DFT results

Formula; Symmetry; System; Functional; Remark; Result; observed
LiVO3; R3c; -; r²SCAN+rVV10; -; "D_calc 3.78 g/cm³; cohesive energy per atom 5.57 eV per atom"; LiVO3 (monoclinic, C2/c): density = 3.0005 g/cm³
VRu2Ir5; Cmmm; -; PBE; -; ΔHf -0.18 eV per atom; -
YCrO3; Pnma; spins alternating (001) planes; PBE; -; calculated band gap 1.30 eV; -
ordered KMg0.5Cd0.5P; Ibam; -; r²SCAN+rVV10; -; mean atomic volume 24.9 A^3/atom; -
BaSF; C2/m; -; r²SCAN+rVV10; -; mean atomic volume 22.3 A^3/atom; volume = 22.68 Å³/atom (293 K, diffraction)
K2SnCl6 (potassium hexachlorostannate(IV)); R-3; -; r²SCAN+rVV10; -; mean atomic volume 26.9 A^3/atom; K2SnCl6 (P4/mnc): volume = 27.61 Å³/atom (diffraction)
Y3CdN; Pm-3m; -; r²SCAN+rVV10; -; net magnetic moment μ 0.00 μ_B/atom; -
SmYSb; I4/mmm; -; r2SCAN; "4f moments left out; the magnetic order is undecided"; net magnetic moment μ 0.44 μ_B/atom; -
Ba2N (dibarium nitride); R-3m; -; SevenNet-l3i5 (machine-learned potential); -; softest optical mode frequency at q = 0 (negative if unstable) 54.43 cm-1; -
ordered ReS0.5Se1.25Te0.25; P3m1; -; MS2; -; density of states N(E) averaged over approximately EF ± 0.4 eV 0.694 states/eV per atom; -
PaO2Cl; P-3m1; -; r²SCAN+rVV10; -; "D_calc 7.00 g/cm³; formation energy with respect to competing phases 41 meV atom⁻¹; cohesive energy per atom 6.84 eV per atom"; -
CaMg2Sb2; P-3m1; -1.5% equibiaxial strain in (0001); PBE0@PBE; -; calculated band gap 2.19 eV; -
CuAlSi; F-43m; -; LDA; -; net magnetic moment μ 0.00 μ_B/atom; -
BaI2 (barium iodide); Fm-3m; -; PBE; -; "D_calc 4.47 g/cm³; formation energy with respect to competing phases 4 meV atom⁻¹; cohesive energy per atom 3.33 eV per atom"; "BaI2 (Pnma): cohesive energy = 237 kcal/mol, or 3.426 eV per atom; BaI2 (orthorhombic, Pnma): density = 5.15 g/cm³ (298 K)"
TlCd2Se3; P1; -; r²SCAN+rVV10; -; mean atomic volume 29.4 A^3/atom; -
Cd5ZnSSe5; Cm; +2.4% uniaxial strain along [010]; LAK; -; harmonic mean of the directional hole effective masses 0.348 m_0; -